DFT results

Rb2Cr2NpS6 in C2/m | r²SCAN | magnetic moment 0.00 μB/atom
FeCo5Al4 in P4/mmm, (110) surface, 8.0 Å film | GGA-PBEsol | density of states N(E) averaged over approximately EF ± 0.2 eV 0.716 states/eV per atom | near-EF spin polarization -16.95 % | largest local spin magnetic moment μ_spin 2.830 μ_B
Mg6NiMnO8 in P4/mmm, T/K = 600 | r²SCAN+U | lattice contribution to the thermal conductivity 12 W m-1 K-1 | κL (isotopically pure) 12 W m-1 K-1 | lattice thermal conductivity κL for 100 nm grains 7.1 W m-1 K-1 | lattice thermal diffusivity αL 3.0 mm²/s | isochoric heat capacity per unit volume 4.05 MJ/(m³ K) | heat-capacity-weighted mean anharmonic linewidth relative to frequency (%) 3.0
In2SnO5 in Cmcm, H at an interstitial site (H_i) | HSE | (0/+1) thermodynamic transition level above the valence band edge 2.89 eV | (0/+1) thermodynamic transition level below the conduction band edge 0.03 eV
monoclinic lanthanum oxyorthosilicate | PBEsol ΔSCF, scaled to measurement | predicted lowest Ce³⁺ 4f → 5d excitation energy 3.52 eV
La3GeCl3 in I4132 | r²SCAN+rVV10 | magnetic moment 0.00 μB/atom
ordered Mg0.25Zn0.75Te in I-42m, carriers: holes | a model fitted to full electron-phonon transport (PBEsol, on bands fitted to HSE06's, with spin-orbit coupling) | peak directionally averaged thermoelectric power factor for holes, predicted by a model fit to full matrix elements 11 μW/(cm K²)
HfNiSi in Pnma | r²SCAN + spin-orbit coupling (remark: The undoped crystal's own electrons and holes change the coefficient by 10 μV/K or more up to 10²⁰ per cm³ at 300 K, up to 10²¹ at 600 K and up to 10²¹ at 900 K, and the second set's often at heavier doping and lower temperature too. Those values, of which some even have their sign reversed, hang on the overlap, and on giving electrons and holes the same relaxation time. HSE06 gives these bands no gap) | Seebeck coefficient S of the undoped material at room temperature -44 uV/K | Seebeck coefficient S of the undoped material at 600 K -48 uV/K | Seebeck coefficient S of the undoped material at 900 K -52 uV/K